Within WC, orthorhombic MgHgTe2 (Pmn21) is found to have a directionally averaged hole effective mass (harmonic mean) of 0.198 m₀.
tetragonal Sr4Li3AgTe4F4 (I-42m) (uniaxially strained by -3% along [110], zero transverse strain) was studied in DFT-r2SCAN (remark: doubtful), where its directionally averaged hole effective mass (harmonic mean) equals 0.571 m₀.
Within r2SCAN+rVV10, In3Al4P3As4 (R3m) is found to have a directionally averaged hole effective mass (harmonic mean) of 0.261 m₀.
wurtzite ZnTe (P63mc) was studied in DFT-r2SCAN, where its directionally averaged hole effective mass (harmonic mean) equals 0.282 m₀. When ZnTe (phase not stated) is measured, the hole mass is 0.6 m_e (weighted average).
tetragonal MgSc2ZrN4 (I-42m) was studied in r2SCAN+D3(BJ)-ATM, where its directionally averaged hole effective mass (harmonic mean) equals 1.831 m₀.
Within DFT-r2SCAN, Ag2CdSiSe3Te (Cm) (at 1 GPa) is found to have a directionally averaged hole effective mass (harmonic mean) of 0.807 m₀.
Fr2AsOF5 (I4mm) (-2.4% uniaxial strain along [110]) was studied in DFT (LDA), where its directionally averaged hole effective mass (harmonic mean) equals 1.969 m₀.
monoclinic C2H12F6N6Ti (C2/m) ((001) plane strained biaxially by +2.4%) was studied in r2SCAN+rVV10 (remark: doubtful), where its directionally averaged hole effective mass (harmonic mean) equals 2.249 m₀.
BaSr4O5 (C2/m) was studied in DFT-r2SCAN (remark: doubtful), where its directionally averaged hole effective mass (harmonic mean) equals 1.487 m₀.
tetragonal NaLiCuPS4 (I-4) was studied in HSEsol (remark: doubtful), where its directionally averaged hole effective mass (harmonic mean) equals 1.482 m₀.
Within DFT-PBEsol, gamma-Ni2SiO4 ((001) plane strained biaxially by +2%) is found to have a directionally averaged hole effective mass (harmonic mean) of 1.441 m₀, a maximum local spin moment of 1.555 Bohr magnetons, a strain energy Es of 7.900 meV/atom and a direction-averaged in-plane stress σip (positive for tension) of 6.916 GPa. In experiments on unstrained Ni2SiO4 (Pnma), the ordered moment is 2.03 μB (for Ni, 2 K, neutron powder diffraction).
rhombohedral Pb2CdSnSe4 (R-3m) was studied in BEEF-vdW, where its directionally averaged hole effective mass (harmonic mean) equals 0.295 m₀.